compound, symmetry, case, theory, remark, calculated band gap [eV], expt.
C10H10Br4N2Zn, P21/c, -, CAM-B3LYP, -, 5.71, -
K2Hg2Te2Se, C2/m, -, HSE, -, 1.15, -
CaAg2RhF8, P2/m, -, r²SCAN, -, 0.00, -
GaCl3, -, atomically thin sheet, HSE, doubtful: two programs disagree under PBEsol, 5.53, -
Sr4In6O13, Iba2, -, HSE, -, 1.85, -
Ti3Cu4Al2, P-3m1, -, r²SCAN, -, 0.00, -
Cs2K2Mg4SbAs3, I4mm, -, HSE, -, 1.59, -
VOCl, Pmmn, -, B3LYP, it relaxed far from the starting structure, 3.22, band gap = 2.0 eV (bulk)
Ag2GaAlO4, Pc, -, r²SCAN, -, 1.03, -
Mg2GeSiP4, I-4, -, GLLB-SC, -, 2.49, -
TeO2, Fdd2, -, DD-r2SCANH, -, 5.30, "TeO2 (P41212): band gap = 3.58 eV (powder, 295 K, diffuse reflectance)"
HBr phase III, -, at 1.5 GPa, evGW0@r2SCAN, -, 7.95, -
Sn3Si5C6Ge2, P3m1, -0.8% (0001) biaxial strain, HSE, -, 0.00, -
K2MgCdAs2, P-4m2, -, HSE, -, 1.30, -
RuF2Cl2, Cmmm, -, HISS, not the ground state, 3.41, -
MgBiF6, C2/m, -, LDA, -, 0.00, -
C14H22O4, P21, -, HSE, -, 7.25, -
HfZr2N4, I-42d, -, HSE, -, 1.64, -
Tl2UTe2Br2, P-1, -, HSE, -, 1.49, -
NaGaSnO4, Pnma, -, r²SCAN, -, 2.40, -
ZnSnAs2, P-4m2, -, HSE, -, 0.44, ZnSnAs2 (I-42d): band gap = 0.7 eV
HfZr3Pd2, P4mm, "(110)-oriented surface, 9.3 Å thin film", MS-PBEl, -, 0.00, -
InAl5As4P2, P3m1, -, WC, -, 1.41, -
Lu3NbO7, Cmcm, on the lattice of La3NbO7, GGA-PBEsol, -, 2.68, "unstrained Lu3NbO7 (alloy, Fm-3m): band gap = 3.8 eV (absorption edge in optical transmission)"